Calculated properties

SrCd2Sb2 (P-3m1, No. 164) was studied in PET-OMAD-S (machine-learned potential), where its min. optical phonon freq. at Γ (imag. as negative) equals 42.46 cm⁻¹, its isotropically averaged linear thermal expansion coefficient (TEC) at 300 K equals 17.13 ppm/°C, its macroscopic Grüneisen parameter at 300 K equals 1.517, its heat capacity Cp at 300 K equals 125.05 J/(mol K) and its entropy at 298.15 K equals 242.35 J/(mol K). BaFeH8 (I-4m2, No. 119) was studied in PET-MAD, harmonic (on a structure that the potential relaxed and DFT didn't), where its first phononic band gap edge ratio from a machine-learned interatomic potential (upper/lower, 1 when there is no gap) equals 1.49, its vibrational zero-point energy calculated with a machine learning force field equals 168.3 meV/atom, its MLIP vibrational entropy S_vib at 298 K equals 128 J/(mol K) and its MLIP harmonic CV(298 K) equals 113 J/(mol K). Within PBEsol, harmonic, at constant volume, lanthanum lutetium oxide (LaLuO3) (R3c, No. 161) is found to have an isochoric heat capacity at T = 298 K from harmonic lattice dynamics (DFT-PBEsol) of 105.0 J/(mol K). Within GGA-PBEsol, hcp Sc (P63/mmc) is found to have a min. optical phonon freq. at Γ (imag. as negative) of 135.6 cm⁻¹, an isotropically averaged linear thermal expansion coefficient (TEC) at 300 K of 8.982 ppm/°C, a macroscopic Grüneisen parameter at 300 K of 0.881, a heat capacity Cp at 300 K of 25.10 J/(mol K) and an entropy at 298.15 K of 34.02 J/(mol K). When it is measured, the linear thermal expansion coefficient is 10.2 10⁻⁶/K (polycrystal, 295 K, CRC Handbook value), the Grüneisen parameter is 1.17 (hcp, lattice part, thermal expansion and heat capacity), the heat capacity is 25.5 J/(mol K) (298.15 K, evaluated compilation) and the standard entropy is 8.28 cal/(mol K) (α, 298 K). Within PBEsol, harmonic, TlBa2PaO6 (P21/c, No. 14) is found to have a ratio of upper to lower edge frequency of the lowest phonon band gap (PBEsol, 1 if no gap) of 1.09, a zero-point vibrational energy calculated with PBEsol of 43.4 meV/atom, a harmonic lattice entropy at 298 K from PBEsol phonons of 298 J/(mol K) and an isochoric heat capacity at T = 298 K from harmonic lattice dynamics (DFT-PBEsol) of 218 J/(mol K). TiNb4 (I4/m, No. 87) was studied in PET-MAD, harmonic (on a structure that the potential relaxed and DFT didn't), where its first phononic band gap edge ratio from a machine-learned interatomic potential (upper/lower, 1 when there is no gap) equals 1, its vibrational zero-point energy calculated with a machine learning force field equals 26.4 meV/atom, its MLIP vibrational entropy S_vib at 298 K equals 182.0 J/(mol K) and its MLIP harmonic CV(298 K) equals 119.5 J/(mol K). Within GGA-PBEsol, Hf4C3N (Pm-3m, No. 221) is found to have an isotropically averaged linear thermal expansion coefficient (TEC) at 300 K of 5.587 ppm/°C, a macroscopic Grüneisen parameter at 300 K of 1.686, a heat capacity Cp at 300 K of 153.76 J/(mol K) and an entropy at 298.15 K of 160.16 J/(mol K). Within r²SCAN, quasi-harmonic to first order, at constant pressure, with the electrons' part, if any, Tb3Te4Br (Pnma, No. 62) is found to have a constant-pressure heat capacity Cp at 300 K computed with the r2SCAN functional of 198.4 J/(mol K). elemental ruthenium (Ru) was studied in DFT-LDA, where its min. optical phonon freq. at Γ (imag. as negative) equals 198.9 cm⁻¹, its isotropically averaged linear thermal expansion coefficient (TEC) at 300 K equals 5.533 ppm/°C, its linear thermal expansion coefficient perpendicular to the c axis at 300 K equals 4.999 ppm/°C, its CTE ∥ c at 300 K equals 6.601 ppm/°C, its macroscopic Grüneisen parameter at 300 K equals 2.073 and its heat capacity Cp at 300 K equals 23.71 J/(mol K). In the lab, Ru (P63/mmc) shows a linear thermal expansion coefficient of 6.4 10⁻⁶/K (hcp), a linear thermal expansion coefficient of 6.7 10⁻⁶/K (hcp, in the basal plane, 300 K), a linear thermal expansion coefficient of 8.8 10⁻⁶/K (hexagonal, along c, 323 K) and a heat capacity of 23.7 J/(mol K) (273 to 373 K, mean over the range). Within PET-OMAD-S (machine-learned potential), CuAu-ordered GaAs0.5Sb0.5 (P-4m2, No. 115) is found to have an entropy at 298.15 K of 72.48 J/(mol K). Within harmonic phonons (r²SCAN+U, with PBE+U's Born charges), MnAs2O6 (P-31m, No. 162) is found to have a r²SCAN+U mean phonon frequency ⟨ω⟩ of 434 cm⁻¹, a highest lattice vibrational frequency from r2SCAN with a Hubbard U correction of 776 cm⁻¹, a vibrational zero-point energy at the r2SCAN+U level of 80.8 meV/atom and a phonon heat capacity at 298 K in the harmonic approximation (r2SCAN+U) of 154.8 J/(mol K). Within r²SCAN, quasi-harmonic to first order, at constant pressure, potassium hexaboride (KB6) (Pm-3m, No. 221) is found to have a constant-pressure heat capacity Cp at 300 K computed with the r2SCAN functional of 105.0 J/(mol K).